Simulation summary

xenotime ErPO4 was studied in r2SCAN meta-GGA, where its shear modulus G equals 73.2 GPa, its Young's modulus (Y) equals 191 GPa, its Poisson's ratio equals 0.30, its ρ_calc equals 6.24 g/cc, its bulk modulus (K) equals 158 GPa and its elastic anisotropy index Aᵁ equals 2.7. In the lab, it shows a bulk modulus of 168 GPa.
Within HSE06 hybrid DFT, rhombohedral CdSc3(BO3)4 in R32 is found to have a calculated Eg of 0.00 eV.
AgCd2GaSe4 in I-42m was studied in HSE06 + SOC, where its intrinsic conductivity per unit relaxation time (σ/τ) at T = 900 K equals 0.00095 ×10¹⁸ per Ω m s.
RbK2RuO4 in I-4 was studied in r2SCAN meta-GGA, where its energy separation to the next valence band of the same spin equals 0.23 eV.
cubic AlZr2S4 in Fd-3m was studied in r2SCAN meta-GGA, where its smallest eigenvalue of the plasma frequency tensor equals 3.13 eV, its principal plasma energy ratio ħω_p,mid/ħω_p,max equals 1, its solar absorptance αs (flat surface) equals 55 %, its luminous transmittance in daylight (10 nm film) equals 79 %, its plasmonic figure of merit −ε′/ε″ at 633 nm equals 0.00 and its 633 nm reflectivity equals 16 %.
cubic TiFeCoGa in F-43m was studied in r2SCAN meta-GGA, where its shear modulus G equals 137 GPa, its Young's modulus (Y) equals 339 GPa, its Poisson's ratio equals 0.24, its ρ_calc equals 8.09 g/cc, its bulk modulus (K) equals 214 GPa and its elastic anisotropy index Aᵁ equals 0.04.
Within r2SCAN meta-GGA, a (010) slab of orthorhombic FeNi5 in Cmmm (terminated by 2 Ni, with FeNi beneath) is found to have an outward relaxation of surface Ni atoms relative to the slab center of -0.06 Å.
rutile MoO2 was studied in r2SCAN meta-GGA, where its ρ_calc equals 6.205 g/cc and its avg. NN distance rNN equals 1.998 Å. Experiment gives MoO2 (distorted rutile, P21/c) a density of 6.47 g/cm³.
Within DFT (PBEsol), orthorhombic Rb2NaAgTiSe4 in C222 is found to have an effective mass of electrons of 1.19 m₀.
monoclinic La3AgAl in C2/m was studied in r2SCAN meta-GGA (remark: metallic, and in good metals electrons carry most of the heat), where its Pugh ratio (K/G) equals 2.13, its longitudinal wave velocity equals 3.17 km s⁻¹, its transverse acoustic velocity equals 1.70 km s⁻¹, its average sound velocity equals 1.90 km s⁻¹, its Debye temperature equals 183 K and its κ_min equals 0.38 W/m-K.
hexagonal CaTe in P63/mmc was studied in r2SCAN meta-GGA, where its Tr(κL)/3 at 300 K equals 7.473 W/m-K, its κL (⊥ c, 300 K) equals 4.798 W/m-K, its lattice thermal conductivity in the c direction at 300 K equals 12.82 W/m-K and its directionally averaged lattice thermal conductivity at 300 K without isotope scattering equals 7.675 W/m-K.
C6H4Br2 in P21/c was studied in r2SCAN+rVV10, where its effective electron mass in the b direction equals 1.7 m₀, its me* (15° from a*) equals 2.9 m₀ and its me* (15° from [001]) equals 5.3 m₀.
molybdenum (110) (Im-3m) deposited on indium vanadate (001) (Cmcm) was studied in r2SCAN+rVV10 with HSE06 band edges (remark: this method failed a lab check: a barrier's change between two metals on one substrate), where its n-type SBH equals 0.67 eV and its p-type SBH equals 3.98 eV.
Within r2SCAN meta-GGA, a (100) slab of BaRuZnP (thickness: approx. 8 Å, indexing: ordered cell, substitution: Fe for outermost Ru) (remark: doubtful) is found to have an E_vac − EF of 2.38 eV.
Within r2SCAN+U, rhombohedral CoBO3 in R-3c is found to have a specific heat at constant volume at 298 K of 0.593 J/(g K).
ZnSe in R3m was studied in r2SCAN meta-GGA, where its NLO coefficient d_powder equals 13.4 pm/V, its d_max for E(2ω) ∥ E(ω) equals 25.3 pm/V and its Miller's delta equals 0.089 pm/V.